DFT results

We ran r2SCAN, quasi-harmonic to first order, at constant pressure, with the electrons' part, if any on Be2SiO4 (space group R-3) and found that its constant-pressure heat capacity C_p at 300 K computed with the r2SCAN functional is 95.9 J/(mol K). Experiment gives Be2SiO4 (R-3) a heat capacity of 22.84 cal/(mol K) (phenacite, 298 K).
We ran r2SCAN+rVV10, quasi-harmonic to first order, at constant pressure, with the electrons' part, if any on ZnAlPS (space group R3m) and found that its constant-pressure heat capacity C_p at 300 K computed with the r2SCAN functional is 86.0 J/(mol K).
When LaCuW2O8 (space group P-1) is calculated with r2SCAN, quasi-harmonic to first order, at constant pressure, with the electrons' part, if any, the constant-pressure heat capacity C_p at 300 K computed with the r2SCAN functional is 229 J/(mol K).
When Pb2AuI7 (space group P-1) is calculated with r2SCAN+rVV10, quasi-harmonic to first order, at constant pressure, with the electrons' part, if any, the constant-pressure heat capacity C_p at 300 K computed with the r2SCAN functional is 253 J/(mol K).
We ran r2SCAN, quasi-harmonic to first order, at constant pressure, with the electrons' part, if any on orthorhombic perovskite barium cerate (BaCeO3) (space group Pnma) and found that its constant-pressure heat capacity C_p at 300 K computed with the r2SCAN functional is 112.0 J/(mol K). When BaCeO3 (Pnma) is measured, the heat capacity is 114.8 J/(mol K) (polycrystal, 298.15 K, adiabatic calorimetry).
We ran r2SCAN, quasi-harmonic to first order, at constant pressure, with the electrons' part, if any on Fe3Co (space group P4/mmm) and found that its constant-pressure heat capacity C_p at 300 K computed with the r2SCAN functional is 92.4 J/(mol K).
We ran r2SCAN, quasi-harmonic to first order, at constant pressure, with the electrons' part, if any on Sc3S4 (space group I4/mmm) and found that its constant-pressure heat capacity C_p at 300 K computed with the r2SCAN functional is 160.3 J/(mol K).
When MgRh2P (space group Pnma) is calculated with r2SCAN, quasi-harmonic to first order, at constant pressure, with the electrons' part, if any, the constant-pressure heat capacity C_p at 300 K computed with the r2SCAN functional is 92.8 J/(mol K).
When Hf8GeSi7 (space group P-1) is calculated with r2SCAN, quasi-harmonic to first order, at constant pressure, with the electrons' part, if any, the constant-pressure heat capacity C_p at 300 K computed with the r2SCAN functional is 363 J/(mol K).
When Ca2PrSi4 (space group Immm) is calculated with r2SCAN, quasi-harmonic to first order, at constant pressure, with the electrons' part, if any, the constant-pressure heat capacity C_p at 300 K computed with the r2SCAN functional is 163.8 J/(mol K).
When V2WMo (space group Fm-3m) is calculated with r2SCAN, quasi-harmonic to first order, at constant pressure, with the electrons' part, if any, the constant-pressure heat capacity C_p at 300 K computed with the r2SCAN functional is 94.4 J/(mol K).
When Cu2Ag6Zn3Si2 (space group P-43m) is calculated with r2SCAN, quasi-harmonic to first order, at constant pressure, with the electrons' part, if any, the constant-pressure heat capacity C_p at 300 K computed with the r2SCAN functional is 328 J/(mol K).
When CrZrV2O6 (space group Ibca) is calculated with r2SCAN, quasi-harmonic to first order, at constant pressure, with the electrons' part, if any, the constant-pressure heat capacity C_p at 300 K computed with the r2SCAN functional is 199 J/(mol K).
We ran r2SCAN+rVV10, quasi-harmonic to first order, at constant pressure, with the electrons' part, if any on NaSn4Se5 (space group I4/m) and found that its constant-pressure heat capacity C_p at 300 K computed with the r2SCAN functional is 263 J/(mol K).
When zinc cobaltite (ZnCo2O4) (space group Fd-3m) is calculated with r2SCAN, quasi-harmonic to first order, at constant pressure, with the electrons' part, if any, the constant-pressure heat capacity C_p at 300 K computed with the r2SCAN functional is 121.8 J/(mol K).
When calcium ferrite-type CaAl2O4 (space group Pnma) is calculated with r2SCAN, quasi-harmonic to first order, at constant pressure, with the electrons' part, if any, the constant-pressure heat capacity C_p at 300 K computed with the r2SCAN functional is 123.2 J/(mol K). As measured, CaAl2O4 (P21/c) has a heat capacity of 118 J/(mol K) (powder, 298 K, adiabatic calorimetry).
We ran r2SCAN, quasi-harmonic to first order, at constant pressure, with the electrons' part, if any on Sm5Ir2Tl (space group I4/mcm) and found that its constant-pressure heat capacity C_p at 300 K computed with the r2SCAN functional is 205.6 J/(mol K).
We ran r2SCAN, quasi-harmonic to first order, at constant pressure, with the electrons' part, if any on Y2ReC2 (space group Pnma) and found that its constant-pressure heat capacity C_p at 300 K computed with the r2SCAN functional is 102.0 J/(mol K).
We ran r2SCAN, quasi-harmonic to first order, at constant pressure, with the electrons' part, if any on Hf3Zr5N8 (space group R-3m) and found that its constant-pressure heat capacity C_p at 300 K computed with the r2SCAN functional is 325 J/(mol K).
When Zn3BeS4 (space group R3m) is calculated with r2SCAN+rVV10, quasi-harmonic to first order, at constant pressure, with the electrons' part, if any, the constant-pressure heat capacity C_p at 300 K computed with the r2SCAN functional is 174.4 J/(mol K).
We ran r2SCAN+rVV10, quasi-harmonic to first order, at constant pressure, with the electrons' part, if any on Cu6Mn13Al5Te24 (space group C222) and found that its constant-pressure heat capacity C_p at 300 K computed with the r2SCAN functional is 1147 J/(mol K).
When UCo (space group I213) is calculated with r2SCAN, quasi-harmonic to first order, at constant pressure, with the electrons' part, if any, the constant-pressure heat capacity C_p at 300 K computed with the r2SCAN functional is 50.2 J/(mol K).
When Cs2ZnTe2 (space group P42/mcm) is calculated with r2SCAN+rVV10, quasi-harmonic to first order, at constant pressure, with the electrons' part, if any, the constant-pressure heat capacity C_p at 300 K computed with the r2SCAN functional is 125.5 J/(mol K).
We ran r2SCAN, quasi-harmonic to first order, at constant pressure, with the electrons' part, if any on MgIr2O4 (space group Fd-3m) and found that its constant-pressure heat capacity C_p at 300 K computed with the r2SCAN functional is 131.6 J/(mol K).
We ran r2SCAN, quasi-harmonic to first order, at constant pressure, with the electrons' part, if any on magnesium thioaluminate (MgAl2S4) (space group Cmcm) and found that its constant-pressure heat capacity C_p at 300 K computed with the r2SCAN functional is 148.4 J/(mol K).
When Ta5Ga2C3 (space group R-3m) is calculated with r2SCAN, quasi-harmonic to first order, at constant pressure, with the electrons' part, if any, the constant-pressure heat capacity C_p at 300 K computed with the r2SCAN functional is 207 J/(mol K).
We ran r2SCAN+rVV10, quasi-harmonic to first order, at constant pressure, with the electrons' part, if any on ZnAl2GeN4 (space group Pmn21) and found that its constant-pressure heat capacity C_p at 300 K computed with the r2SCAN functional is 131.2 J/(mol K).
When nickel orthotitanate (Ni2TiO4) (space group Fd-3m) is calculated with r2SCAN, quasi-harmonic to first order, at constant pressure, with the electrons' part, if any, the constant-pressure heat capacity C_p at 300 K computed with the r2SCAN functional is 135.1 J/(mol K).
We ran r2SCAN+rVV10, quasi-harmonic to first order, at constant pressure, with the electrons' part, if any on CsLi2TlTiO4 (space group Ima2) and found that its constant-pressure heat capacity C_p at 300 K computed with the r2SCAN functional is 184.5 J/(mol K).
We ran r2SCAN, quasi-harmonic to first order, at constant pressure, with the electrons' part, if any on MnFeSi2 (space group P21) and found that its constant-pressure heat capacity C_p at 300 K computed with the r2SCAN functional is 89.2 J/(mol K).
When TbNi6Ge4 (space group P-6m2) is calculated with r2SCAN, quasi-harmonic to first order, at constant pressure, with the electrons' part, if any, the constant-pressure heat capacity C_p at 300 K computed with the r2SCAN functional is 266 J/(mol K).
When orthorhombic barium metaniobate (BaNb2O6) (space group C2221) is calculated with r2SCAN, quasi-harmonic to first order, at constant pressure, with the electrons' part, if any, the constant-pressure heat capacity C_p at 300 K computed with the r2SCAN functional is 176.4 J/(mol K).